{"formula": "27R-SiC", "sg": "No. 160", "case": "+2% strain along [0001], no Poisson relaxation", "xc": "DFT-PBEsol", "remark": "without LO-TO splitting", "highest phonon wavenumber at q = 0 (without LO–TO splitting) [1/cm]": 906, "measured": "unstrained SiC (3C (zinc blende), F-43m): highest zone-centre phonon = 797.5 cm⁻¹ (292 K, FTIR reflectance)"}
{"formula": "orthorhombic ordered Zn0.75Cd0.25Se", "sg": "No. 38", "xc": "SevenNet-l3i5 (machine-learned potential)", "remark": "without LO-TO splitting", "highest phonon wavenumber at q = 0 (without LO–TO splitting) [1/cm]": 201}